DFT results

r²SCAN gives K₃NpO₂F₅ (I4₁/amd, No. 141) a calculated band gap of 1.42 eV.

HSE predicts that the (100) surface of La3Cu2Sn2 (Immm) (8.8 Å film) has a calculated band gap of 0.00 eV.

HSE gives C12H16F6N2O4V2 (P-1) a calculated band gap of 2.95 eV.

HSE predicts that GeSb (Pmna) has a calculated band gap of 0.00 eV.

HSE gives FrHS3 (P21) a calculated band gap of 2.81 eV.

vdW-DF-C09 gives the vanadium rhenium telluride VRe₃Te₈ (R-3m, No. 166) a calculated band gap of 0.00 eV.

HSE predicts that AgIn₂Te₃I (Cm, No. 8) has a calculated band gap of 1.27 eV.

HSE gives PbZn₃S₃Te (P3m1, No. 156) a calculated band gap of 0.98 eV.

vdW-DF-C09 predicts that the copper silver chromium oxide CuAgCrO₄ (I-4, No. 82) has a calculated band gap of 0.62 eV.

HSE predicts that Ba₆BiAl(BO₃)₆ (P-3m1, No. 164) has a calculated band gap of 4.28 eV.

GGA-PBEsol predicts that the (110) intermetallic MoRh₃Al₂ surface (P4/mmm, No. 123) (thickness t = 6.1 Å) has a calculated band gap of 0.00 eV.

GGA-PBEsol predicts that TaCo3 (I4/mmm) (on the lattice of TaIr3) has a calculated band gap of 0.00 eV.

HISS predicts that intermetallic LaAgPb (P6₃mc, No. 186) has a calculated band gap of 0.00 eV.

HSE predicts that Sn₂(SO₄)₃ (P-1, No. 2) has a calculated band gap of 4.67 eV.

PBE0 gives the lutetium manganese oxide LuMnO₃ (P6₃cm, No. 185) a calculated band gap of 3.44 eV. As measured, LuMnO3 (P63cm) has a band gap of 1.1 eV (single crystal, onset of optical conductivity).

HSE predicts that SiTe₂ (I-42d, No. 122) has a calculated band gap of 1.56 eV.